GGA-PBEsol gives rhombohedral Ag1 Al1(112̄0) surface (R3̄m, no. 166) (5.8 Å thick film) a γ_surf of 1.02 J m-2.
r2SCAN+rVV10 gives tetragonal Cl1 La1 Nb2 O7 Rb2 (P4/mmm, no. 123) a rigidity modulus of 34 GPa and a Young's modulus of 87 GPa.
VASP (PBEsol with hybrid band edges) predicts that gallium-doped Ge–43% Si alloy grown at 900 °C with a dopant concentration of 10^19.62 cm⁻³ has a log10 p (cm^-3) of 19.62, an acceptor ionisation energy of 0.0232 eV, a decimal logarithm of the compensation charge density in cm⁻³ of 13.03 and a supersaturation expressed as a chemical potential difference of -0.360 eV.
r2SCAN+U predicts that triclinic Fe1 Mn2 Mo1 O6 (P1, no. 1) has an E(lowest non-FM order) − E(FM) of -101.4 meV per magnetic atom.
GGA-PBEsol gives HgZnSSe (R3m) (+3% biaxial strain in the (0001) plane) a strain energy per atom of 13.00 meV/atom and a mean in-plane stress (negative in compression) of 3.018 GPa.
r2SCAN+rVV10 predicts that Tl3NbTe4 (I-42m) has a ρ of 6.48 g/cm^3, an energy relative to competing phases of 156 meV/atom, a cohesion energy of 3.24 eV per atom and a total DOS at the Fermi energy of 0.07 per eV per atom.
phonons alone in PBEsol, at 300 K predicts that cubic Ba3 Pb4 Rh4 (I4̄3m, no. 217) has a 300 K mean free path of conduction electrons of 4.6 nm.
Measurements on Mg0.75Hg0.25 (R32) find a volume of 21.68 Å³/atom (diffraction). r²SCAN predicts that cubic ordered Mg₀.₇₅Hg₀.₂₅ (Pm3̄m, no. 221) has a cell volume per atom of 20.8 A^3/atom.
GGA-PBEsol predicts that tetragonal Ag5 Pd4 Pr1 (P4/mmm, no. 123) has an intrinsic (phonon-limited) resistivity along the easy transport direction at 300 K of 7.24 μΩ-cm, an electrical resistivity anisotropy ratio (max/min) of 2.67, a phonon contribution to the electrical resistivity at 77 K (Ziman formula) of 1.72 μΩ-cm, a phonon-limited TCR at 300 K of 0.35 % per K, a Drude transport lifetime τtr at T = 300 K of 32.3 fs and a plasma frequency (PBEsol) of 4.07 eV.
LDA predicts that cubic Br6 Fe1 Mg2 (Fm3̄m, no. 225) has an electronic density of states near the Fermi level (within about 0.2 eV) of 0.818 states/eV per atom, a spin polarization near EF of -24.64 % and a max. atomic spin moment ms of 3.248 Bohr magnetons.
PBE with spin-orbit coupling gives monoclinic Mo1 Nb1 Te4 (Cm, no. 8) an average spin-splitting energy ΔE at EF in PBE of 106 meV.
GGA-PBEsol predicts that monoclinic Pb5 Sn4 Te10 (C2/m, no. 12) has a ρ of 7.48 g/cm^3 and a total DOS at the Fermi energy of 0.11 per eV per atom.